Computed values

Calculations on CaNiSi2 [R-3m] with LDA (VWN) yield a DOS within ~0.2 eV of EF of 0.300 states/eV per atom and a mean Fermi velocity ⟨vF⟩ of 6.805 10⁵ m/s.
Calculations on RaSi₅PN₉ [Cc] with DFT (r2SCAN) yield a ρ_calc of 4.58 g/cm^3, an energy relative to the most stable decomposition products of 22 meV atom⁻¹ and an energy of cohesion of 5.68 eV per atom.
As measured, Ca2AlNbO6 (P21/c) has a = 5.377, b = 5.416 Å (295 K, neutron powder diffraction, on the paper's own axes). With r2SCAN+rVV10, we obtain for Ca2AlNbO6 [P21/c] a length of lattice vector a of 5.347 Å, a b-axis length of 5.412 Å, a lattice parameter c of 9.275 Å and a crystallographic angle β of 125.08 degrees.
With r2SCAN with HSE06 band edges, we obtain for a substitutional Cr impurity at the Ga site in CuPt-ordered In₀.₅Ga₀.₅P (in the growth that favours it most) a formation energy for EF in the middle of the band gap of 1.29 eV.
With DFT (r2SCAN), we obtain for ordered W₀.₈Mo₀.₂ [I4/m] an atomic volume of 15.8 Å3/atom.
With DFT (r2SCAN), we obtain for PdBi₂O₄ [P4/ncc] (at 300 K) a frequency at 50% cumulative lattice thermal conductivity of 35 cm-1 and a frequency at 90% cumulative lattice thermal conductivity of 116 cm-1.
Calculations on SnPdY [P6̄2m] with DFT (r2SCAN) yield a second-order elastic constant C11 of 135 GPa, a second-order elastic constant C12 of 65.4 GPa, a second-order elastic constant C13 of 84.4 GPa, a second-order elastic constant C33 of 149 GPa and a second-order elastic constant C44 of 52.3 GPa.
With r2SCAN+U and HSE06, we obtain for Ti₆Ba₂O₁₃ [C2/m] a high-frequency dielectric constant of 6.14, an ionic part of the relative permittivity of 28.9, a n of 2.48, a birefringence of 0.572, a reflectance R (hν < Eg) of 0.180 and an optical polarizability of 40.7 Å³ per formula unit.
With r2SCAN+rVV10 with HSE06 band edges, we obtain for a substitutional Sn impurity at the As site in AgK₂As₃Se₆ [P2₁/c] (site 4e at 0.39 0.17 0.51, in the growth that favours it most) a formation energy for EF in the middle of the band gap of 0.57 eV.
Calculations on Zr₂NiN₂ [I4/mmm] with r2SCAN, from the optical spectrum yield a plasma frequency of the Drude term of 4.79 eV.
Calculations on HfRh3 [Pm-3m] with DFT (r2SCAN) yield a second-order elastic constant C11 of 356 GPa, a second-order elastic constant C12 of 182 GPa and a second-order elastic constant C44 of 161 GPa.
Calculations on a random substitutional alloy of Bi₂Ge₀.₇₅Mn₀.₂₅Te₄ [R3̄m] with r2SCAN+rVV10 yield an atomic volume of 32.3 Å3/atom.